DFT results

r²SCAN+rVV10 with HSE06 band edges run on MgHgCd₂S₄ (I4̄2m), Eu_Hg defect finished: ZPL of the conduction-band-to-defect transition (initial charge state +1) = 1.37 eV, relaxation energy for electron capture in charge state +1 = 0.23 eV, mean phonon energy Eph for capture of an electron by the +1 charge state = 34 meV, S (Huang–Rhys, lower bound) for e⁻ capture at q = +1 = 6.9, classical electron capture barrier for charge state +1 = 1.39 eV, PL peak position for radiative electron capture by the +1 charge state = 1.13 eV
r²SCAN+D3(BJ) run on MgBeZnTe₃ (P3m1), (112̄0) surface, 6.4-Å-thick slab (remark: doubtful: it includes the strain energy of another functional's geometry) finished: specific surface energy = 0.45 J m⁻²
r2SCAN run on MnGa₃As₄ (P4̄3m) finished: shear modulus μ = 21 GPa, E-modulus = 56 GPa
PBEsol run on ordered Ga₀.₅Al₀.₅N (Cm), +1.5% (100) biaxial strain finished: volume = 11.2 Å³ per atom
PBEsol run on Ru5Ge (Cmmm) finished: volume = 13.6 Å³ per atom
r²SCAN+U run on NiCo₂SiO₄ (Cm), T/K = 600 finished: phonon frequency at which cumulative κ_lat reaches 50% of the total = 65 cm^-1, phonon frequency at which cumulative κ_lat reaches 90% of the total = 153 cm^-1
PET-OMat-S (machine-learned potential) run on SrGa₂Ge₂ (P3̄m1) finished: lowest optical phonon frequency at Γ (imaginary shown as negative) = 50.93 cm^-1
r2SCAN run on Sr2CaLaO4 (P2/m) finished: reflectance at 450 nm = 4 %, reflectance at 550 nm = 2 %, reflectance at 633 nm = 14 %, reflectance at 650 nm = 24 %
r2SCAN run on CaY₂Mg₅ (I4/mmm) finished: product of resistivity and electron mean free path along the least favourable axis = 22.6 ×10⁻¹⁶ Ω m²
r2SCAN run on Y₁₁ScCo₃₅GaB₂₄ (Cm) (remark: the magnetic order is undecided) finished: net magnetic moment μ = 0.05 μ_B/atom
MACE-MPA-0 (machine-learned potential) run on tetragonal scheelite bismuth vanadium tetraoxide (I4₁/a), -2% (001) biaxial strain finished: volume = 12.9 Å³ per atom; vs observed: unstrained BiVO4 (Pbcn): volume = 13.51 Å³/atom (diffraction)
TASK run on RbLiZrF₆ (P312) finished: theoretical smallest direct gap = 8.800 eV
PBEsol run on LaY₃Sb₂Se₂ (Pm), -0.5% (100) biaxial strain finished: lowest optical phonon frequency at Γ (imaginary shown as negative) = 64.02 cm^-1
LDA run on SrPbGe₂O₆ (Fm3̄m), uniaxial [111] strain of -0.75% finished: volume = 11.0 Å³ per atom
r2SCAN run on HfZrPd4In2 (P-6m2) finished: reflectance at 450 nm = 48 %, reflectance at 550 nm = 46 %, reflectance at 633 nm = 36 %, reflectance at 650 nm = 33 %
PBEsol run on MgScCu (P6̄2m), cell parameters taken from MgScRh finished: ρ(300 K) = 42.3 μΩ cm
r2SCAN run on SrBiO(AsO4) (P-1) finished: stiffness coefficient c24 = 3.1 GPa, stiffness coefficient c25 = 11.0 GPa, stiffness coefficient c26 = -2.7 GPa, stiffness coefficient c34 = -5.6 GPa, stiffness coefficient c35 = -14.8 GPa, stiffness coefficient c36 = 21.3 GPa
HSE06 run on V2Ir3 (I4/mmm) finished: lowest optical phonon frequency at Γ (imaginary shown as negative) = 69.47 cm^-1
r2SCAN run on ThVB₄ (Cmmm) finished: number of electrons in occupied 2p states per B atom = 2.4, boron 2p band centre (filled states only, Fermi level at zero) = -3.81 eV
isotropic Eliashberg theory in r²SCAN run on ZrNb₂C₃ (P3̄m1) finished: Tc (isotropic Migdal–Eliashberg) = 10.5 K
r2SCAN run on CaAg₆F₁₂ (P1) finished: minimum Ag–F interatomic distance = 2.07 Å, minimum Ca–F interatomic distance = 2.19 Å
MS2 run on YScN₂ (I4₁/amd), (001) surface, 13.9-Å-thick slab finished: E_vac − E_CBM = 2.98 eV
HSEsol run on Nd₃Cu₃Sb₄ (I4̄3d) finished: formation energy per atom = -0.97 eV atom⁻¹
HSE06 run on CsNiH (Cmcm), on the lattice of FrNiH finished: lowest optical phonon frequency at Γ (imaginary shown as negative) = 31.18 cm^-1
HSE06 run on 6H-zinc monosulfide (P6₃mc), Zn_S defect, Wyckoff site 2b, x = 1/3, y = 2/3, z = 0.96 (remark: further charges may be stable) finished: spectral width of the emission at T = 300 K (h⁺ capture, initial q = +1) = 0.43 eV
r2SCAN run on EuPt₄Hg (F4̄3m) finished: number of electrons in occupied 5d states per Hg atom = 9.9, mercury 5d band centre (filled states only, Fermi level at zero) = -7.22 eV
r2SCAN run on Ca3NiSi3 (C2/m) finished: ε″ (interband, 3 eV) = 11, ε″ (interband, 5 eV) = 7.0
optB88-vdW run on L12 TiRh₃, uniaxial [001] strain of +3% finished: volume = 14.4 Å³ per atom; vs observed: unstrained TiRh3 (Pm-3m): volume = 13.96 Å³/atom (diffraction)
r²SCAN+rVV10 run on cubic SrVO3 (Pm-3m) finished: theoretical bandgap = 0.00 eV
r2SCAN run on DyAl3(BO3)4 (R32) finished: square of the largest thickness-shear coupling factor k = 11.1 %, maximum effective transverse piezoelectric stress constant of a clamped thin film = 1.56 C/m2, maximum harvesting FOM (e31,f)²/(ε_0ε_r) = 27.6 GPa
HISS run on In2AlAs3 (C2221) finished: theoretical smallest direct gap = 1.555 eV
r2SCAN run on ScPdAl (Pnma) finished: hyperbolic bandwidth = 0.00 eV, mean imaginary dielectric constant ε₂ due to interband transitions at wavelengths of 800 to 2500 nm = 37